DFT results

Compound, Symmetry, System, Theory, Remark, Result, lab value
SrPd₂As₂, "I4/mmm, No. 139", lattice parameters set to SrCo₂As₂ values, PET-OMat-S (machine-learned potential), without LO-TO splitting, highest phonon wavenumber at q = 0 (without LO–TO splitting) 213 1/cm, -
EuNiIn₄, "Cmcm, No. 63", -, DFT-r2SCAN, -, total magnetic moment per atom 0.00 Bohr magnetons per atom, -
amorphous Zn46In26Hf15Ga13 oxide, -, -, r²SCAN+rVV10, a learned potential made the glass, "κ_min (Cahill-Pohl, 300 K) 0.94 W m⁻¹ K⁻¹; high-temperature k_min from the Cahill model 1.0 W m⁻¹ K⁻¹; compressional wave velocity 5.00 km/s; transverse sound speed cT 2.52 km/s", -
scheelite-type CaMoO₄, -, V_O, r²SCAN with HSE06 band edges, further charges may be stable, unpaired-electron count n_unp at a net charge of +2 0.00; unpaired-electron count n_unp at a net charge of +1 1; unpaired-electron count n_unp at a net charge of 0 0.00, -
Zr₃Ru₄Bi (001), "P4/mmm, No. 123", -, RPBE, -, energy of nitrogen adsorption with the revised Perdew–Burke–Ernzerhof (RPBE) functional -0.69 eV, -
Pb₂Sn₂SSe₃, "R-3m, No. 166", "S_Se⁰ (next to 3 Pb and 3 Sn), 32 atoms per supercell", DFT-r2SCAN, "doubtful: the cells may differ in a second way, such as a distortion that only some of them made, so their differences needn't come from the stated change", calculated HOMO-LUMO energy gap ΔEHL 0.123 eV, -
BaCr₂RuO₆, "P312, No. 149", -, r²SCAN+U, -, largest local moment 2.54 Bohr magnetons; μ_0M_s 0.18 T; E(lowest non-FM order) − E(FM) -48 meV per magnetic atom, -
"F-43m GaSb(100) on P-4m2 AlInAs2(001) [zincblende (100)], fit 4", -, -, r²SCAN+rVV10, -, shortest interfacial contact distance 2.47 Å, -
CaLaGaSn, "Amm2, No. 38", -, DFT-HSE06, -, density of states within about 0.2 eV of the Fermi energy 0.369 states/eV per atom; mean magnitude of the group velocity on the Fermi surface 4.007 10⁵ m/s; Hill shear modulus 32.32 GPa; polycrystalline Young's modulus (Hill) 79.78 GPa; Voigt-Reuss-Hill Poisson ratio ν_VRH 0.234; polycrystalline longitudinal elastic wave velocity vl 4.246 km/s, -
YZrGa, I4/mmm, -, DFT-r2SCAN, -, wavelength of the reflectance dip 470 nm; reflectivity at the dip 37 %, -
SrRuIrGe₂, "I-4m2, No. 119", -, DFT-r2SCAN, -, closest Ir–Ge contact distance 2.44 Å; closest Ru–Ge contact distance 2.44 Å; closest Sr–Ge contact distance 3.34 Å, -
La21Fe8C12Sb7, Fm-3m, -, DFT-r2SCAN, -, shear modulus G 32.1 GPa; modulus of elasticity 81.9 GPa; ν 0.28; crystal density 6.41 g/cm^3; bulk modulus 60.8 GPa; universal anisotropy index A^U 0.00, -
PtCu2Al4, Cmmm, -, DFT-r2SCAN, -, formation enthalpy -0.51 eV atom⁻¹, -
Pt2Pd8MgInGe2, I4/mmm, +3.6% biaxial strain in the (001) plane, BLYP, -, density of states within about 0.4 eV of the Fermi energy 0.495 states/eV per atom, -
Ga₂SnBi₂, "I4/mmm, No. 139", -, r²SCAN+rVV10, -, gallium 4s density of states at the Fermi energy per eV per gallium atom 0.090; gallium 4p density of states at the Fermi energy per eV per gallium atom 0.29; tin 5s density of states at the Fermi energy per eV per tin atom 0.071; tin 5p density of states at the Fermi energy per eV per tin atom 0.33; bismuth 6s density of states at the Fermi energy per eV per bismuth atom 0.039; bismuth 6p density of states at the Fermi energy per eV per bismuth atom 0.45, -
SrCaAl₄O₈, "Imm2, No. 44", -, DFT-r2SCAN, -, largest linear electro-optic coefficient 1.20 pm/V; largest EO figure of merit n³r 5.70 pm/V; max. EO figure of merit n³r/εr (εr parallel to the field) 0.54 pm/V, -
K2CaCdBi2, Ibam, -, r²SCAN+rVV10, -, magnitude of the Ca quadrupole coupling constant 1.12 MHz; highest NQR transition frequency for Ca 0.228 MHz; Vzz(Cd) -2.88 ×10²¹ V/m²; quadrupole asymmetry parameter for cadmium 0.71; Vzz(Bi) -44.1 ×10²¹ V/m²; quadrupole asymmetry parameter for bismuth 0.66, -
PuOF, "P4/nmm, No. 129", -, r²SCAN+U, -, largest sphere-integrated spin magnetisation 4.41 Bohr magnetons, -
SrCa₃Hf₄O₁₂, "Pm, No. 6", -, DFT-r2SCAN, -, V/N 12.9 Å³ per atom, -
Ca₂CuSi, "R3m, No. 160", -, r²SCAN+rVV10, -, total magnetic moment per atom 0.06 Bohr magnetons per atom, -
alpha-Cr₂O₃, -, -, PBE+U, -, lattice parameter along the a axis 5.025 Å; c 13.749 Å, a = 4.954 Å (hexagonal)
SrNiGe, "C2/m, No. 12", -, DFT-r2SCAN, -, CIELAB lightness 71; a* 3; color parameter b* 7; C* (CIELAB color) 8, -
Mo₂Se₃S, "P3m1, No. 156", "V_Se, Wyckoff position 1a (0, 0, 0.62)", r²SCAN+rVV10 with HSE06 band edges, further charges may be stable, unpaired-electron count n_unp at a net charge of 0 0.00; unpaired-electron count n_unp at a net charge of -1 1, -
perovskite NdScO₃, -, at 600 kelvin, DFT-r2SCAN, -, wavenumber below which vibrational modes carry 50% of the heat current 59 1/cm; wavenumber below which vibrational modes carry 90% of the heat current 261 1/cm, -
AgAlTeSe, "I2₁2₁2₁, No. 24", electron transport, r²SCAN with spin–orbit coupling, -, largest ratio of power factor to scattering time at 300 K 1.6 ×10¹⁰ W/(m K² s); largest ratio of power factor to scattering time at 600 K 4.4 ×10¹⁰ W/(m K² s); largest ratio of power factor to scattering time at 900 K 8.0 ×10¹⁰ W/(m K² s), -
Rh4PdPt4, I4/mmm, -, DFT-r2SCAN, -, mean imaginary part of the interband dielectric function from 800 to 2500 nm 82, -
MgO, Fm-3m, Al on Mg's site next to F on O's site, DFT-HSE06, -, "Eb ((Al_Mg–F_O)⁺² from Al_Mg⁺¹ + F_O⁺¹, energy released on pairing) -0.58 eV; Eb ((Al_Mg–F_O)⁰ from Al_Mg⁺¹ + F_O⁺¹ + 2 e⁻, energy released on pairing) 0.67 eV", -
Na₃TiF₇, "Cm, No. 8", -, DFT-HSE06, -, calculated bandgap energy 6.20 eV, -
Ca₂Mn₂C₃, "C2/m, No. 12", -, DFT-r2SCAN, -, single-crystal elastic constant C11 228 GPa; single-crystal elastic constant C12 52.6 GPa; single-crystal elastic constant C13 52.9 GPa; single-crystal elastic constant C22 182 GPa; single-crystal elastic constant C23 61.4 GPa; single-crystal elastic constant C33 174 GPa, -
Rb₂MnGeTe₄, "I-42m, No. 121", -, DFT-HSE06, -, calculated minimum direct band gap 1.59 eV; calculated band-gap energy (incl. SOC) 1.19 eV, -
Mg₃Zr₄ (0001), "P6₃/m, No. 176", film thickness 9.9 Å, r²SCAN+rVV10, -, work function φ 4.12 eV, -
pyrochlore Y₂Ti₂O₇, -, -, r²SCAN+D4, -, isotropic shear modulus 112 GPa; isotropic Young's modulus 285 GPa; isotropic Poisson's ratio 0.269; C11 366 GPa; C12 126 GPa; C13 126 GPa, "C11 = 329.5 GPa (single crystal, resonant ultrasound spectroscopy)"